First-principles data

## Sr<sub>2</sub>CoIrIn<sub>4</sub> (space group No. 38)
r²SCAN results
density of states within about 0.4 eV of the Fermi level: 0.688 states/eV per atom
highest zone-centre vibration of the computed cell: 174.8 cm⁻¹
energy of mixing from SrIrIn2 and SrCoIn2 in the Cmcm structure: 5.081 meV/atom

## AuAlTe<sub>2</sub> (space group No. 72), Te-on-Al antisite
r2SCAN+rVV10 with HSE06 band edges results
zero phonon line (hole capture at charge -1): 0.89 eV
relaxation energy (hole capture at charge -1): 0.21 eV
mean phonon energy (hole capture at charge -1): 13 meV
classical barrier to nonradiative capture (hole capture at charge -1): 0.55 eV
emission peak if radiative (hole capture at charge -1): 0.68 eV
emission width at 300 K (hole capture at charge -1): 0.25 eV

## Ca<sub>3</sub>PbS<sub>4</sub> (space group No. 123)
PBEsol results
hole mass (harmonic mean over directions): 0.163 m_e
shear modulus (Hill average): 37.39 GPa
Young's modulus (Hill average): 93.16 GPa
Poisson's ratio (Hill average): 0.246
longitudinal speed of sound in a polycrystal: 5.233 km/s

## C<sub>5</sub>H<sub>3</sub>ClN<sub>2</sub>O<sub>2</sub> (space group No. 1)
rVV10 results
lowest optical phonon at the zone centre (negative if imaginary): 62.97 cm⁻¹

## Cs<sub>3</sub>AgAl<sub>4</sub>O<sub>8</sub> (space group No. 29)
G0W0 with spin-orbit coupling results
computed band gap: 4.78 eV

## FeNi<sub>7</sub> (space group No. 187)
r²SCAN results
magnetic moment: 1.03 μB per atom

## Ba10Bi3Sb3 (space group P-62m)
r2SCAN+rVV10 shifted to the HSE06 gap results
refractive index at long wavelengths: 3.38
electronic permittivity: 11.4
refractive index at 589 nm: 3.77

## YAgO<sub>2</sub> (space group No. 166)
r²SCAN results
density: 6.67 g/cm³
energy above competing phases: 136 meV/atom
cohesive energy: 5.51 eV/atom

## Sc<sub>3</sub>Al (space group No. 221)
r²SCAN results
elastic constant (C11): 112 GPa
elastic constant (C12): 41.9 GPa
elastic constant (C44): 54.0 GPa

## YScAl<sub>2</sub>N<sub>4</sub> (space group No. 12), +2.4% biaxial strain in (010), no Poisson relaxation
HSE06 results
computed smallest direct gap: 2.620 eV

## LaAg<sub>2</sub>Zn (space group No. 63)
r²SCAN results
mean Bader basin volume (La): 24.1 Å³
mean Bader basin volume (Ag): 24.0 Å³
mean Bader basin volume (Zn): 17.7 Å³

## B3 beryllium sulfide, (111) biaxial strain, ε = -0.5%
HSE06 results
computed smallest direct gap: 6.848 eV

## BiCuS<sub>2</sub> (space group No. 6)
r²SCAN results
computed least direct gap: 0.91 eV
computed band gap with spin-orbit coupling: 0.37 eV
lab value: BiCuS2 (Pnma): band gap = 1.65 eV, band gap = 1.65 eV (approximate value)

## Mg3As2 (space group Ia-3), Zn on Mg's site, in the growth that favours it most
r2SCAN with HSE06 band edges results
formation energy with Fermi level at valence band top (charge +2): 0.77 eV
formation energy with Fermi level at valence band top (charge 0): 0.21 eV
formation energy with Fermi level at valence band top (charge -2): 5.06 eV

## Ba<sub>2</sub>Fe<sub>2</sub>Rh<sub>2</sub>As<sub>3</sub>P (space group No. 5)
MACE-MPA-0 (machine-learned potential) results
formation energy: -0.71 eV per atom

## Al4Si (space group I4/m)
r²SCAN results
mean Bader basin volume (Al): 13.6 Å³
mean Bader basin volume (Si): 22.8 Å³

## strontium zinc oxide (SrZnO<sub>2</sub>) (space group No. 62), under 4 GPa pressure
PBEsol results
lowest optical phonon at the zone centre (negative if imaginary): 38.39 cm⁻¹

## Ag<sub>2</sub>HfSeO<sub>6</sub> (space group No. 146), in the Ag<sub>2</sub>HfTeO<sub>6</sub> lattice
HSE06 results
onset of strong absorption (10 per μm): 4.112 eV
reflectance at 589 nm: 11.30 %
refractive index at 589 nm: 2.013
extinction coefficient at 589 nm: 0.011
refractive index at 193 nm: 2.114
extinction coefficient at 193 nm: 0.450

## Hf3GeN2 (space group P63/mmc)
r²SCAN results
shear modulus: 112 GPa
Young's modulus: 284 GPa
Poisson ratio: 0.27
density: 12.7 g/cm³
hydrostatic bulk modulus: 207 GPa
universal anisotropy index: 0.17

## titanium(III) sulfide (Ti<sub>2</sub>S<sub>3</sub>) (space group No. 167)
r²SCAN results
formation energy: -1.58 eV per atom

## zinc-blende magnesium telluride
r2SCAN+rVV10 results
volume: 33.4 Å³ per atom
lab value: MgTe (P63mc): volume = 33.00 Å³/atom (diffraction)

## Ca<sub>3</sub>LaTe<sub>4</sub> (space group No. 139)
r2SCAN+rVV10 results
states at the Fermi level per eV per atom of its element (Ca 3d): 0.28
states at the Fermi level per eV per atom of its element (La 5d): 1.04
states at the Fermi level per eV per atom of its element (La 4f): 0.13
states at the Fermi level per eV per atom of its element (Te 5s): 0.001
states at the Fermi level per eV per atom of its element (Te 5p): 0.033

## Ti<sub>3</sub>Mo<sub>5</sub>Rh<sub>2</sub> (space group No. 123)
r²SCAN results
bulk modulus: 226 GPa

## zinc oxide (ZnO) (space group No. 160)
r²SCAN results
volume: 11.9 Å³ per atom
lab value: ZnO (P63mc): volume = 11.80 Å³/atom (diffraction)

## Ba<sub>3</sub>AlF<sub>9</sub> (space group No. 62)
HSE06 results
computed band gap: 8.95 eV

## BaAlGe (space group No. 194), neutral Ba self-interstitial, supercell of 48 atoms
r2SCAN+SOC results
density of states within about 0.4 eV of the Fermi level: 0.389 states/eV per atom

## YNiSn<sub>2</sub> (space group No. 71)
r²SCAN results
plasma frequency: 3.77 eV
rms Fermi velocity: 5.41 ×10⁵ m/s
resistivity times mean free path: 20.0 ×10⁻¹⁶ Ω m²
lowest plasma frequency: 2.75 eV
highest plasma frequency: 4.21 eV
resistivity times mean free path along best axis: 16.1 ×10⁻¹⁶ Ω m²

## ZrNbC<sub>2</sub> (space group No. 166)
r²SCAN results
states at the Fermi level per eV per atom of its element (Zr 4d): 0.27
states at the Fermi level per eV per atom of its element (Nb 4d): 0.57
states at the Fermi level per eV per atom of its element (C 2p): 0.17

## La<sub>5</sub>C<sub>2</sub>Br<sub>9</sub> (space group No. 62)
r2SCAN+rVV10 results
energy above hull: 0.0 meV/atom
cohesive energy: 5.05 eV/atom
density: 5.17 g/cm³

## LiBaLuS<sub>3</sub> (space group No. 63)
r²SCAN results
quadrupole coupling size (Ba): 12.5 MHz
highest NQR line (Ba): 6.61 MHz
field gradient Vzz (Lu): 4.27 ×10²¹ V/m²
field gradient's asymmetry (Lu): 0.34
quadrupole coupling size (Lu): 361 MHz
highest NQR line (Lu): 76.4 MHz

## BaTeF<sub>6</sub> (space group No. 43)
r²SCAN results
bulk modulus: 35 GPa

## In<sub>3</sub>AsSe<sub>3</sub> (space group No. 8)
r2SCAN+rVV10 with HSE06 band edges results
n type limit below conduction band: -0.28 eV